Computed values

| compound | symmetry | functional | remark | top zone-centre optical mode [cm-1] | experiment |
|---|---|---|---|---|---|
| InNaS2 | P3m1, No. 156 | PET-OMat-S (machine-learned potential) | without LO-TO splitting | 291 | InNaS2 (rhombohedral layered, R-3m): highest zone-centre phonon = 293 cm⁻¹ (film, 300 K, Raman) |